Simulation summary

compound  symmetry  theory  result  measured
lanthanum aluminum germanide  I4$_1$md  r2SCAN  wavenumber shift per unit pressure of the highest-lying mode 6.4 cm-1/GPa; mode Grüneisen parameter γ of the highest optical phonon 1.34; minimum of −∂ln ω$_i$/∂ln V over modes with ω$_i$ ≥ 50 cm-1 1.32; K$_0$ 74 GPa  -
Ag$_2$CdSnTe$_2$Se$_2$  Fmm2  r2SCAN+rVV10  wavenumber shift per unit pressure of the highest-lying mode 5.4 cm-1/GPa; mode Grüneisen parameter γ of the highest optical phonon 1.24; minimum of −∂ln ω$_i$/∂ln V over modes with ω$_i$ ≥ 50 cm-1 -1.1; K$_0$ 48 GPa  -
orthorhombic SrNbO$_3$  -  r2SCAN  wavenumber shift per unit pressure of the highest-lying mode 6.1 cm-1/GPa; mode Grüneisen parameter γ of the highest optical phonon 1.50; minimum of −∂ln ω$_i$/∂ln V over modes with ω$_i$ ≥ 50 cm-1 0.1; K$_0$ 178 GPa  -
TiMn$_2$ Laves phase  -  r2SCAN  wavenumber shift per unit pressure of the highest-lying mode 4.9 cm-1/GPa; mode Grüneisen parameter γ of the highest optical phonon 1.13; minimum of −∂ln ω$_i$/∂ln V over modes with ω$_i$ ≥ 50 cm-1 0.7; K$_0$ 86 GPa  -
LiTiSi$_2$O$_6$  C2/c  r2SCAN+U  wavenumber shift per unit pressure of the highest-lying mode 4.0 cm-1/GPa; mode Grüneisen parameter γ of the highest optical phonon 0.44; K$_0$ 120 GPa  -
Cr$_3$Ge  Pm$\bar{3}$n  r2SCAN  wavenumber shift per unit pressure of the highest-lying mode 8.6 cm-1/GPa; mode Grüneisen parameter γ of the highest optical phonon 2.13; minimum of −∂ln ω$_i$/∂ln V over modes with ω$_i$ ≥ 50 cm-1 1.29; K$_0$ 70 GPa  -
HP-bismuth sesquioxide  -  r2SCAN  wavenumber shift per unit pressure of the highest-lying mode -0.1 cm-1/GPa; mode Grüneisen parameter γ of the highest optical phonon -0.01; minimum of −∂ln ω$_i$/∂ln V over modes with ω$_i$ ≥ 50 cm-1 -0.44; K$_0$ 42 GPa  bulk modulus = 32.8 GPa (equation of state from high-pressure diffraction)
Mg$_3$MoO$_6$  R$\bar{3}$  r2SCAN  wavenumber shift per unit pressure of the highest-lying mode 5.2 cm-1/GPa; mode Grüneisen parameter γ of the highest optical phonon 0.92; minimum of −∂ln ω$_i$/∂ln V over modes with ω$_i$ ≥ 50 cm-1 0.73; K$_0$ 145 GPa  -